DFT results

LAK run on SrCaSi (Pnma) finished: mass per unit volume = 2.85 g/cm3, formation energy ΔEcp relative to the most competing phases = -21 meV/atom
r2SCAN+rVV10 with HSE06 band edges run on vertical SbI3/SnS heterostructure of monolayers (remark: this method failed a lab check: barrier for holes) finished: valence band discontinuity ΔEv (positive if higher in SnS) = 1.313 eV
DFT-r2SCAN run on Ba2AmTiO6 (Fm-3m) finished: convex hull distance ΔE_hull = 25 meV/atom, atomisation energy per atom = 6.03 eV atom⁻¹, mass per unit volume = 7.48 g/cm3, ΔEf with SOC = -3.262 eV atom⁻¹
DFT-r2SCAN run on SrNi2P2 (I4/mmm) finished: a-axis plasma energy = 5.6 eV, Drude plasma energy ħω_p in the c direction = 3.2 eV
DFT-r2SCAN run on melilite-type Nd2Be2SiO7 (remark: 4f levels left out) finished: convex hull distance ΔE_hull = 0.0 meV/atom, mass per unit volume = 5.45 g/cm3
rVV10 run on TiW2O8 (C2/m) (remark: doubtful) finished: hole conductivity effective mass (directional harmonic mean) = 1.635 m₀
r2SCAN with HSE06 band edges run on cristobalite-type GeO2 (P4_12_12), O-site vacancy (V_O) finished: no. of unpaired electrons for defect charge +2 = 0.00, no. of unpaired electrons for defect charge 0 = 0.00, no. of unpaired electrons for defect charge -1 = 1
HSE06 + SOC run on Ba2SrO3 (P-3m1), holes finished: thermopower S with 1e+18 carriers/cm³ at 900 K = 879 μV K⁻¹, thermopower S with 1e+19 carriers/cm³ at 900 K = 681 μV K⁻¹, thermopower S with 1e+20 carriers/cm³ at 900 K = 483 μV K⁻¹, thermopower S with 1e+21 carriers/cm³ at 900 K = 288 μV K⁻¹
DFT-PBEsol run on HfCoNiIn (F-43m) finished: average DOS within approximately ±0.2 eV of the Fermi level = 0.826 states/eV per atom, average electron speed at the Fermi level = 3.230 10⁵ m/s, electron spin polarization in an energy window around EF = -10.12 %, isotropic shear modulus μ (Hill approximation) = 63.17 GPa, Hill-averaged Young's modulus = 168.3 GPa, elastic stiffness c11 = 217.9 GPa
DFT-r2SCAN run on AgCrTiS4 (P2/m) finished: convex hull distance ΔE_hull = 14 meV/atom, atomisation energy per atom = 4.32 eV atom⁻¹, mass per unit volume = 4.21 g/cm3
DFT-r2SCAN run on InGaSnO5 (P2/m) finished: highest polar longitudinal optical phonon frequency = 766 cm^-1
r2SCAN+rVV10 run on Mg2Sc2Se5 (C2/m) finished: calculated minimum vertical gap between the valence and conduction bands = 1.07 eV
DFT-HSE06 run on Na2HgGeO4 (Pmn2_1) finished: calculated minimum vertical gap between the valence and conduction bands = 2.97 eV, calculated energy gap including spin-orbit interaction = 2.80 eV, calculated minimum vertical band gap in the presence of SOC = 2.93 eV
DFT-r2SCAN run on Sc6Se2S (P2_1/c) finished: shear modulus = 42.5 GPa, Young's modulus E = 107 GPa, Poisson's ratio (μ) = 0.26, mass per unit volume = 4.06 g/cm3, bulk modulus B = 73.6 GPa, universal anisotropic index = 0.99
r2SCAN+rVV10 run on Sr3CaBi2 (Ibam) finished: modulus of the Ca atomic spin moment with SO coupling = 0.24 μB
HSE06 + SOC run on antiperovskite Ni3InN, holes finished: maximum S²σ/τ at 300 K = 2.3 ×10¹⁰ W/(m K² s), maximum S²σ/τ at 600 K = 8.2 ×10¹⁰ W/(m K² s), maximum S²σ/τ at 900 K = 15 ×10¹⁰ W/(m K² s)
DFT-r2SCAN run on Ta4MoMn (P4/mmm) finished: C_abs/V of a small sphere in water (400–700 nm) = 9.9 μm²/μm³, C_abs/V of a small sphere in water (700–1350 nm) = 4.3 μm²/μm³
r2SCAN0 run on Mo4S6TeSe (P1) (remark: doubtful: it includes the strain energy of another functional's geometry) finished: mixing enthalpy with respect to Cm Mo2S3Te and Cm Mo2S3Se = -0.264 meV/atom
DFT-PBEsol run on Ca6Se3O2 (C2/m), +0.5% biaxial strain in the (001) plane finished: min. optical phonon freq. at Γ (imag. as negative) = 63.38 cm^-1
r2SCANh run on alpha-cristobalite SiO2 (P41212), +2% biaxial strain in the (100) plane finished: calculated lowest direct band-gap energy E_dir = 7.049 eV; vs measured: unstrained SiO2 (P42/mnm): optical gap 8.75 eV (single crystal, 290 K, optical absorption threshold)
DFT-PBEsol run on NbCo3 (I4/mmm), at 6 GPa finished: average volume per atom = 11.4 Å3/atom
HSE06 + SOC run on GaAs/Zn0.375Cd0.625S on GaAs(110) (remark: this method failed a lab check: barrier for electrons) finished: conduction band discontinuity ΔEc (positive if higher in Zn0.375Cd0.625S) = -0.336 eV
r2SCAN+rVV10 run on Fm-3m Li2S(111) on R-3m KHoS2(0001) finished: interface separation energy = 0.430 J/m², minimum interfacial distance = 2.59 angstrom, potential step due to the interface dipole = 1.72 eV
DFT-r2SCAN run on Ca6MnN5 (P6_3/mcm) finished: incompressibility = 84 GPa
r2SCAN+rVV10 run on Sn0.68Zn0.32Ox glass (remark: a learned potential made the glass) finished: site-averaged O Born charge = -2.05 e, site-averaged Sn Born charge = 4.04 e, site-averaged Zn Born charge = 2.21 e
r2SCAN with HSE06 band edges run on Nb2O2(SO4)3 (Pna2_1), N on the O site (N_O), site 4a at 0.21 0.47 0.04, in the growth that favours it most (remark: further charges may be stable) finished: E_form at the VBM (q = +3) = -0.08 eV, E_form at the VBM (q = +2) = 0.17 eV, E_form at the VBM (q = +1) = 2.02 eV, E_form at the VBM (q = 0) = 3.80 eV, E_form at the VBM (q = -1) = 6.13 eV
DFT-r2SCAN run on Li6Sr5 (Cmmm) finished: shear modulus = 6 GPa, Young's modulus E = 15 GPa
DFT-HSE06 run on Mg2CdC3N6 (C2/m) finished: calculated energy gap = 4.07 eV
DFT-r2SCAN run on Ta14NbMo (Cmmm) finished: C_abs/V of a small sphere in water (400–700 nm) = 17 μm²/μm³, C_abs/V of a small sphere in water (700–1350 nm) = 4.2 μm²/μm³
r2SCAN+rVV10 run on Rb2HfBr2F4 (I4/mmm) finished: effective mass of conduction electrons within the a–b plane = 25 m₀, c-axis electron effective mass = 2.5 m₀
SCAN run on In2O (R-3m) (remark: doubtful: it includes the strain energy of another functional's geometry) finished: formation energy per atom = -0.78 eV atom⁻¹
DFT-r2SCAN run on BaCaMo2O8 (I-4m2) finished: convex hull distance ΔE_hull = 84 meV/atom, atomisation energy per atom = 5.85 eV atom⁻¹, mass per unit volume = 4.02 g/cm3